Calculated properties

Li3 Pd2 (R-3m, #166) was studied in DFT-PBEsol, where its density equals 5.39 g/cm³ and its states at Fermi level equals 0.31 per eV per atom.
Mn6AgZnC2 (P4/mmm) was studied in PET-OMat-S (machine-learned potential), where its volume equals 11.7 Å³/atom.
In substituting for Al (next to 1 As and 3 P) in Al2PAs (R3m) (1 in 14) was studied in DFT-PBE, where its theoretical widest gap near the Fermi level equals 1.482 eV and its theoretical gap between filled and empty levels equals 1.482 eV.
AlB2-type ScB2 (P6/mmm) (at 6 GPa) was studied in PET-MAD-S 1.6 (machine-learned potential), where its lowest optical phonon at the zone centre (negative if imaginary) equals 444.7 cm⁻¹.
Within SevenNet-0 (machine-learned potential), C3 Hf2 Nb1 (P-3m1, #164) is found to have a shear modulus (Hill average) of 144.2 GPa, a Young's modulus (Hill average) of 366.8 GPa, an elastic constant C11 of 446.4 GPa, an elastic constant C12 of 159.1 GPa, an elastic constant C13 of 196.5 GPa and an elastic constant C33 of 416.8 GPa.
Within rev-vdW-DF2, Tl2SiS3 (P-1) is found to have an energy to give off solid S of 1.21 eV per atom and a mass that the first step gives off as S of 6.0 %.
Within DFT-r2SCAN, La1 P2 Ru2 (I4/mmm, #139) is found to have a net moment of 0.00 μB/atom.
Within DFT-HSE06, K2 Nb1 O6 Pa1 (Fm-3m, #225) is found to have a theoretical band gap of 4.32 eV.
Within DFT-PBE, Au1 Cs2 Nb1 Se4 (Fddd, #70) is found to have an energy of formation of -0.96 eV/atom.
Na5 Sb4 Sn1 (P4/m, #83) was studied in r²SCAN+rVV10, where its least plasma energy over polarisations equals 3.03 eV, its share of sunlight that a flat surface absorbs equals 31 %, its plasmonic quality −ε1/ε2 at 633 nm equals 3.74 and its reflectance at 633 nm equals 66 %.
Ag2 Pb1 Se4 Si1 (I222, #23) was studied in r²SCAN+rVV10, where its energy of formation equals -0.40 eV/atom.
Within DFT-r2SCAN, TaW3 (Pm-3m) (on the lattice of TaCo3) is found to have a lowest optical phonon at the zone centre (negative if imaginary) of 205.6 cm⁻¹.
Within DFT-PBE, a (100)-cut slab of C1 Cs1 N1 S1 (~8 Å thick, outermost S replaced by O) is found to have a mean distance to the nearest neighbour of 1.761 Å, a height between the outermost atoms of 5.996 Å and a distance from a replaced site to the nearest atom of the rest of the film of 1.228 Å.
Within DFT-r2SCAN, O6 Rh1 Sr2 Ta1 (I4/m, #87) is found to have a volume of 12.5 Å³/atom.
LiRh6SiP3 (P-6m2) was studied in DFT-r2SCAN, where its volume equals 13.6 Å³/atom.
Co1 Ta1 Ti1 (Fddd, #70) was studied in DFT-PBE, where its density equals 10.47 g/cm³, its energy above competing phases equals 28 meV/atom and its states at Fermi level equals 1.21 per eV per atom.
Within DFT-r2SCAN, Be1 Mg1 Te2 (I-42d, #122) is found to have a density of 4.32 g/cm³, an energy above competing phases of 39 meV/atom and a cohesive energy of 3.24 eV/atom.
zinc-blende GaAs (F-43m) (at 1 GPa) was studied in DFT-PBEsol, where its volume equals 22.7 Å³/atom. In experiments on GaAs (F-43m) at ambient pressure, the volume is 22.59 Å³/atom (diffraction).
CrNbO<sub>4</sub> (chromium niobate) (Pnc2, #30) was studied in DFT-PBE, where its volume equals 10.9 Å³/atom.
Al1 B2 N2 P1 (I-4m2, #119) was studied in MACE-MPA-0 (machine-learned potential), where its lowest optical phonon at the zone centre (negative if imaginary) equals 221.8 cm⁻¹.
Within DFT (LDA), trigonal magnesium antimonide (external pressure of 3 GPa) is found to have a lowest optical phonon at the zone centre (negative if imaginary) of 80.90 cm⁻¹.
HgZnSe2 (P3m1) was studied in DFT-PBE, where its volume equals 27.0 Å³/atom.
Ir2S3 (Pbcn) was studied in GW (G0W0@r²SCAN), where its theoretical band gap equals 1.52 eV.
Ac1 Bi1 O8 Sb2 (C2, #5) was studied in DFT-r2SCAN, where its density equals 7.84 g/cm³ and its energy above competing phases equals 60 meV/atom.